1. EuNiIn4 (space group Cmcm): r2SCAN G-modulus 33.9 GPa, Young's modulus E 86 GPa
2. iridium palladium germanide (IrPdGe2) (space group #31): r2SCAN unscreened free-electron (Drude) plasma energy 3.68 eV, minimum Drude plasma frequency over polarization directions 2.48 eV, lowest plasmon energy 19.24 eV, αs (opaque sample) 50 %, daylight transmittance of a 10 nm film 23 %, spectral extent of optical hyperbolicity 0.14 eV
3. B2 VRu (space group Pm-3m), +3% biaxial strain in the (110) plane: PET-OMat-S (machine-learned potential) mean atomic volume 14.0 Å³ per atom; vs expt.: unstrained VRu (Pm-3m): volume = 13.37 Å³/atom (diffraction)
4. zinc monoxide, Li_Zn-Na_Zn complex: r2SCAN (1−/2−) level relative to the valence band maximum 0.45 eV
5. calcium tin fluoride (CaSn2F6) (space group #2), F_i center, at the defect's most favorable μ limit: r2SCAN+rVV10 with HSE06 band edges E_form at the VBM (q = 0) 1.33 eV, E_form at the VBM (q = -1) 2.93 eV
6. Zn/CdZnTe2(110): r2SCAN with HSE06 band edges (remark: this method failed a lab check: a barrier's change between two contacts on one III–V crystal; this method failed a lab check: a barrier's change between two nitrides or other such compounds on Si or Ge) n-type Schottky barrier 0.68 eV, p-type Schottky barrier 0.80 eV
7. CsGeBr2F (space group Cm): r2SCAN+rVV10 shifted to the HSE06 gap refractive index n for 589 nm light polarised normal to (001) 1.73, refractive index n along [010] at λ = 589 nm 2.38, refractive index n along [100] at λ = 589 nm 2.39
8. Ba3Cu3Sc3InO12 (space group I222): r2SCAN+U formation enthalpy -2.64 eV per atom
9. Hf3NbZn2 intermetallic (space group #123): r2SCAN Hf 5d orbital occupancy per atom 3.3, occupied Hf 5d band center relative to the Fermi level -1.69 eV, Nb 4d orbital occupancy per atom 4.4, occupied Nb 4d band center relative to the Fermi level -1.42 eV, Zn 3d orbital occupancy per atom 9.9, occupied Zn 3d band center relative to the Fermi level -7.23 eV
10. B2 ScAl: r2SCAN charge-current spin polarization Pj (majority spin positive) 0.00 %, smallest principal value of the plasma frequency tensor 3.67 eV, largest plasma energy ħω_p along any direction 3.67 eV, ρλ product 19.6 10⁻¹⁶ Ω m², resistivity–mean free path product along the most favorable axis 19.6 10⁻¹⁶ Ω m², ρλ figure of merit along the least favorable axis 19.6 10⁻¹⁶ Ω m²
11. Ba3SrNb2O9 (space group P63/m), (0001) surface, ending in half a plane of Sr over 3 O: r2SCAN surface energy per unit area 0.83 J/m^2
12. Bi14Mo5O36 (space group C2), Bi vacancy, site 4c at 0.24 0.0 0.81: HSE06 (1+/3−) level relative to the valence band maximum 1.63 eV, (1+/3−) level's depth below the conduction band minimum 2.00 eV